Simulation summary

DFT (PBEsol) gives cubic BaSr2Mg [Fm-3m] a volume of 42.4 A^3/atom.

r²SCAN+rVV10 predicts that trigonal YZrTe2 [P-3m1] has a volume of 26.4 A^3/atom.

r2SCAN meta-GGA predicts that Heusler Rh2MnSn has a volume of 15.3 A^3/atom. Experimentally, it has a volume of 15.20 Å³/atom (diffraction).

r2SCAN meta-GGA gives monoclinic Na2HgF6 [P2_1/c] (spin-paired calculation) a volume of 14.1 A^3/atom.

r2SCAN meta-GGA gives rhombohedral PbTi2SnO6 [R3m] a volume of 12.6 A^3/atom.

DFT (PBEsol) gives tetragonal ordered Sn0.5Ge3.5C [I-4m2] (+2% biaxial strain parallel to (100)) a volume of 19.3 A^3/atom.

DFT (PBE) predicts that delta-YH2 has a volume of 11.8 A^3/atom. Experimentally, YH2 (Fm-3m) has a volume of 11.71 Å³/atom (diffraction).

MS-PBEl gives hexagonal LaTlSSe [P-6m2] a volume of 31.4 A^3/atom.

r2SCAN meta-GGA gives trigonal ZnVF6 [P312] a volume of 11.6 A^3/atom.

r2SCAN meta-GGA predicts that Ti5TaCo6 [Cmmm] has a volume of 13.5 A^3/atom.

r2SCAN meta-GGA gives monoclinic Ti3Si5Ge [C2] (uniaxially strained by -0.75% along [100]) a volume of 14.2 A^3/atom.

r²SCAN+rVV10 gives triclinic C18H10Cl2CuN4 [P-1] a volume of 10.8 A^3/atom.

SevenNet-0 (machine-learned potential) gives CaMgLaWO6 [Cm] a volume of 14.0 A^3/atom.

r²SCAN+rVV10 gives M'-type YTaO4 a volume of 12.1 A^3/atom. When YTaO4 (P2/c) is measured, the volume is 12.21 Å³/atom (diffraction).

DFT (PBEsol) gives wurtzite LiCl a volume of 20.1 A^3/atom. Measurements on LiCl (Fm-3m) find a volume of 17.00 Å³/atom (diffraction).

PET-OMat-S (machine-learned potential) gives TaTi2W3C3 [P3m1] a volume of 12.9 A^3/atom.

PET-OMat-S (machine-learned potential) gives monoclinic ordered Ga0.5Al0.5P [C2/m] (external pressure of 2 GPa) a volume of 20.7 A^3/atom.

r²SCAN+rVV10 gives Sn2(PO4)F [P-1] a volume of 15.9 A^3/atom.

r2SCAN meta-GGA predicts that rhombohedral Mg4Au3Bi [R-3m] has a volume of 20.1 A^3/atom.

DFT (PBEsol) predicts that MoInF6 [Fm-3m] has a volume of 17.4 A^3/atom.

r2SCAN meta-GGA gives orthorhombic CsAuSe [Cmcm] a volume of 36.9 A^3/atom. As measured, CsAuSe (Cmcm) has a volume of 35.34 Å³/atom (diffraction).

MS2 gives SnGeSi4 [I-4m2] (-1.5% biaxial strain in the (001) plane) a volume of 22.0 A^3/atom.

DFT (PBEsol) predicts that monoclinic K2NaBP2 [C2/m] has a volume of 26.3 A^3/atom. When it is measured, the volume is 27.16 Å³/atom (diffraction).

PET-OMAD-S (machine-learned potential) gives monoclinic CuAuInAlTe4 [C2] a volume of 29.7 A^3/atom.

r2SCAN meta-GGA gives cubic BaSrMgMoO6 [F-43m] (external pressure of 5 GPa) a volume of 12.4 A^3/atom.

r2SCAN meta-GGA predicts that orthorhombic Cu3SiS4 [Pmn2_1] has a volume of 17.4 A^3/atom.

Stillinger-Weber (force field) gives trigonal CdHgSSe [P3m1] (-2.4% biaxial strain parallel to (0001)) a volume of 25.6 A^3/atom.

DFT (PBEsol) gives orthorhombic PtSnSb [Pmn2_1] a volume of 23.1 A^3/atom.

r²SCAN+rVV10 predicts that orthorhombic SbAsTe3 [Pnma] has a volume of 32.2 A^3/atom.

r2SCAN meta-GGA gives PdSe2 [Pa-3] a volume of 20.2 A^3/atom. Experimentally, PdSe2 (Pbca) has a volume of 21.20 Å³/atom (diffraction).

r²SCAN+rVV10 gives monoclinic SnBiS [C2/m] a volume of 30.1 A^3/atom.

optB88-vdW predicts that tetragonal ZrSe [P4/nmm] has a volume of 21.4 A^3/atom.